With r2SCAN, we obtain for cubic Ni₂P (Fm3̄m) a shear modulus of 62.5 GPa, a Young's modulus of 170 GPa, a Poisson ratio of 0.36, a density of 7.00 g/cm³, a hydrostatic bulk modulus of 200 GPa and a universal anisotropy index of 0.71. Experiment gives Ni2P (hexagonal, P-62m) a density of 7.33 g/cm³. Calculations on tetragonal Sr₅AgZn₄ (P4/mmm) with r2SCAN yield a bulk modulus of 29 GPa. Calculations on rhombohedral PbIrF₆ (R3̄) with SevenNet-l3i5 (machine-learned potential) yield an elastic constant C44 of 13.55 GPa, a Poisson's ratio (Hill average) of 0.221, a longitudinal speed of sound in a polycrystal of 2.056 km/s, a transverse speed of sound in a polycrystal of 1.230 km/s and an elastic Debye temperature of 153.6 K. With r2SCAN, we obtain for monoclinic La₂N₂S (C2/c) (at 600 K) a cubic forces at classical thermal displacements percent of harmonic of 22, a four phonon percent of heat carrying phonons scattering of 12 and a tunnelling percent of conductivity of 14. With r2SCAN, we obtain for orthorhombic Ba₃SnO₄ (Pmn2₁) a volume of 20 Å³ per atom. With r2SCAN, we obtain for monoclinic Na₂C₂O₄N₈·3H₂O (C2) an energy above hull of 477 meV/atom, a cohesive energy of 4.05 eV/atom and a density of 1.93 g/cm³. Calculations on rock-salt SrS (Fm3̄m) with r2SCAN+rVV10 yield a mean electron effective mass of 0.42 electron masses. With r2SCAN+U, we obtain for rhombohedral FeTi₃Sb₂(PO₄)₆ (R3) an energy above hull of 66 meV/atom, a density of 3.48 g/cm³ and a formation energy with spin-orbit coupling of -2.480 eV/atom. With PBEsol, we obtain for orthorhombic KTlSeS (Ima2) (+0.75% uniaxial strain along [010]) (remark: without LO-TO splitting) a highest zone-center phonon frequency of 268 cm⁻¹. With HSE06, we obtain for the (110) surface of chalcopyrite InGaP2 (I-42d) (ending in P over InGa, from the bulk band edges) a surface electron affinity of 3.7 eV. With r2SCAN with HSE06 band edges, we obtain for Sb vacancy in Ba3MgSb2O9 (P63/mmc) an emission width at 300 K (hole capture at charge -2) of 0.71 eV. Calculations on theta-CuAl2 (I4/mcm) with PBEsol yield an isotropic shear modulus of 43.8 GPa, an isotropic Young's modulus of 116 GPa, an isotropic Poisson's ratio of 0.324, an elastic constant C11 of 189 GPa, an elastic constant C12 of 77.4 GPa and an elastic constant C13 of 65.2 GPa. As measured, CuAl2 (I4/mcm) has a shear modulus of 41.4 GPa (4.2 K, ultrasonic pulse-echo), a Young's modulus of 110 GPa and a Poisson's ratio of 0.34. Calculations on rhombohedral Sc₂Fe₃Ir (R3̄m) with HSE06 (remark: doubtful) yield a volume of 16 Å³ per atom. With LDA, we obtain for tetragonal Sc₂Pt₂Pd₂ZnCd (P4̄m2) (1 + 1 superlattice) a density of states within about 0.4 eV of the Fermi level of 0.442 states/eV per atom. With r2SCAN, we obtain for tetragonal Sr₂Pt₄Ga₃P (P4̄m2) a states at the Fermi level per eV per atom of its element (Sr 4d) of 0.34, a states at the Fermi level per eV per atom of its element (Pt 5d) of 0.29, a states at the Fermi level per eV per atom of its element (Ga 4s) of 0.081, a states at the Fermi level per eV per atom of its element (Ga 4p) of 0.43 and a states at the Fermi level per eV per atom of its element (P 3p) of 0.24. Calculations on tetragonal Li₅AgSb₂O₈ (P4̄) with r2SCAN (remark: doubtful) yield a hole mass (harmonic mean over directions) of 5.489 m_e. With PBEsol, we obtain for Ti3Pd (Pm-3n) a volume of 16 Å³ per atom. With r2SCAN + spin-orbit coupling, we obtain for tetragonal BiCuOS (P4/nmm) (remark: The undoped crystal's own electrons and holes change the coefficient by 10 μV/K or more up to 10¹⁹ per cm³ at 600 K and up to 10²⁰ at 900 K, and the second set's often at heavier doping and lower temperature too. Those values, of which some even have their sign reversed, hang on the gap, and on giving electrons and holes the same relaxation time. r2SCAN usually makes a gap too narrow. HSE06 gives these bands a gap of 0.97 eV) a undoped conductivity over relaxation time (300 K) of 0.0024 ×10¹⁸ per Ω m s, a undoped conductivity over relaxation time (600 K) of 0.24 ×10¹⁸ per Ω m s and a undoped conductivity over relaxation time (900 K) of 1.4 ×10¹⁸ per Ω m s. With r2SCAN, we obtain for tetragonal K₂Li₂TiS₄ (P4₂/mcm) (remark: without LO-TO splitting) a highest zone-center phonon frequency of 508 cm⁻¹. Calculations on monoclinic LaMg₉Pd₃ (C2/m) with r2SCAN yield a unscreened plasma energy of free electrons of 3.69 eV, a least unscreened plasma energy over polarisations of 3.43 eV, a lowest plasmon of 10.63 eV, a plasmonic quality −ε1/ε2 at 633 nm of 0.89, a sunlight absorbed by an opaque piece of 27 % and a daylight through a 10 nm film of 34 %. Calculations on tetragonal NbAu₃ (P4/mmm) with PBEsol+DMFT yield a largest lasting moment of a d shell in the paramagnet of 0.180 μB, a largest instantaneous moment of a d shell of 1.766 μB and a mass enhancement of the quasiparticles of 1.101. With r2SCAN with HSE06 band edges, we obtain for P vacancy in Na3BP2 (P21/c) (site 4e at 0.45 0.06 0.73, in the growth that favours it most) (remark: further charges may be stable) a formation energy with Fermi level at valence band top (charge +1) of 0.98 eV, a formation energy with Fermi level at valence band top (charge 0) of 2.73 eV, a formation energy with Fermi level at valence band top (charge -1) of 5.03 eV, a formation energy with Fermi level at valence band top (charge -2) of 7.79 eV and a formation energy with Fermi level at valence band top (charge -3) of 11.14 eV. With HSE06, we obtain for Cl on S's site next to Na on Zn's site in zinc-blende ZnS (F-43m) a binding energy (positive if they attract) (Fermi level at the valence band's top) of 0.92 eV, a binding energy (positive if they attract) (Fermi level at mid-gap) of 0.92 eV, a binding energy (positive if they attract) (Fermi level at the conduction band's bottom) of 0.92 eV and a binding energy (positive if they attract) (between neutral defects) of 4.29 eV. With r2SCAN, we obtain for hexagonal ZnWN₂ (P6₃/mmc) a static dielectric constant of 30. Calculations on monoclinic Hg₂TcO₂F₄ (C2/m) with r2SCAN+rVV10 yield an electron mass (at 21° from [101]) of 0.58 m_e, an electron mass (at 11° from [10−1]) of 3.4 m_e and an electron mass (along b) of 5.8 m_e. With r2SCAN, we obtain for La2PdZn4Si3 (P-4m2) a colour CIELAB (L*) of 79, a colour CIELAB (a*) of -3, a colour CIELAB (b*) of 1 and a colour CIELAB (C*) of 3. With r2SCAN+rVV10, we obtain for monoclinic CuNb₂S₆ (C2/m) a plasma frequency of 1.86 eV, a rms Fermi velocity of 2.54 ×10⁵ m/s, a resistivity times mean free path of 40.8 ×10⁻¹⁶ Ω m², a lowest plasma frequency of 0.91 eV, a highest plasma frequency of 2.78 eV and a resistivity times mean free path along best axis of 20.4 ×10⁻¹⁶ Ω m². With r2SCAN, we obtain for NaCa2PuO6 (P21/c) a volume of 14 Å³ per atom. With r2SCAN+rVV10, we obtain for a neutral Pd vacancy (site 3 of 4) in Pd7Cu4In (P-1) (24-atom cell, from the pure elements) a formation energy of 1.4 eV. Calculations on RaFeN3 (Cmcm) with r2SCAN yield a distance to the next valence band of its spin of 0.49 eV. With r2SCAN, we obtain for trigonal Fe₂Ni₃Ga (P3̄m1) a net magnetic moment of 1.3 μB per atom. With r2SCAN, we obtain for monoclinic Mg₃PdO₂(BO₃)₂ (C2/m) (at 300 K) a median free path (heat carriers) of 48 nm, a median speed (heat carriers) of 4.0 km/s and a median lifetime (heat carriers) of 12 ps.